- nickelphosphide (Ni3P): BLYP mean atomic volume 12 Å³ per atom; vs experimental value: volume 10.98 Å³/atom (diffraction)
- Rb2K3InBr6 (C2/m, monoclinic): r²SCAN+rVV10 abs(C_Q) for In 10.7 MHz, max. NQR freq. (In) 1.78 MHz
- Rb4CaNp3O12 (Im-3m, cubic): DFT-r2SCAN magnitude of the spin contribution to the neptunium magnetic moment in the presence of SOC 0.90 μ_B
- SrCa8Mg4 (I4/mmm, tetragonal): DFT-r2SCAN Sr-4d N(E_F) per eV per Sr atom 0.82, Ca-3d N(E_F) per eV per Ca atom 0.73
- In2O(PO4) (P-1, triclinic), missing In atom (VIn), site multiplicity 2, Wyckoff letter i, coordinates 0.07, 0.29, 0.01: r²SCAN with HSE06 band edges (remark: further charges may be stable) (0/-1) level relative to the valence band maximum 1.39 eV, (0/-1) level's depth below the conduction band minimum 1.96 eV, (-1/-2) level relative to the valence band maximum 2.31 eV, (-1/-2) level's depth below the conduction band minimum 1.04 eV, (-2/-3) level relative to the valence band maximum 2.53 eV, (-2/-3) level's depth below the conduction band minimum 0.81 eV
- Mg5ZnSn (P4/mmm): DFT-r2SCAN unscreened Drude plasma frequency ħω_p 5.02 eV, lowest principal unscreened plasma frequency 4.50 eV, lowest bulk plasmon energy 11.82 eV, plasmonic quality factor −ε_1/ε_2 at 633 nm 0.31, solar absorptivity of the opaque material 31 %, luminous transmittance of a 10 nm thick film 10 %
- Bi2S2Te (C2/m, monoclinic), uniaxial strain ∥ [100]: +1.5%: r²SCAN+D3(BJ) (remark: without LO-TO splitting) ω_max(Γ) 241 cm⁻¹
- YNiGa5 (P4/mmm, tetragonal): DFT-r2SCAN elastic shear modulus 47.0 GPa, Young's modulus E 120 GPa, Poisson's ratio 0.28, mass density 6.85 g/cm^3, modulus of hydrostatic compression 89.2 GPa, A^U 0.37